Simulation summary

formula	space group	case	method	result	experiment
monoclinic Fe₂(P₂O₇)Cl₂	C2, No. 5	-	HSE	calculated band gap 3.71 eV	-
rhombohedral Mg₃Rh₃Sb	R3̄m, No. 166	-	r²SCAN	bulk modulus 120 GPa	-
B3 zinc monoxide	-	+3.38% [001]/[110] shear strain	PET-OMat-S (machine-learned potential)	mean lattice thermal conductivity at 300 K 50.61 W/(m K); mean lattice thermal conductivity at 300 K with a single isotope of each element 55.62 W/(m K)	unstrained ZnO (P63mc): thermal conductivity = 60 W/(m K) (300 K)
Cs2Ni3S4	Fmmm	-	r²SCAN	field gradient Vzz (Cs) -5.49 ×10²¹ V/m²; field gradient's asymmetry (Cs) 0.51; quadrupole coupling size (Cs) 0.455 MHz; highest NQR line (Cs) 0.095 MHz; field gradient Vzz (S) -1.97 ×10²¹ V/m²; field gradient's asymmetry (S) 0.19	-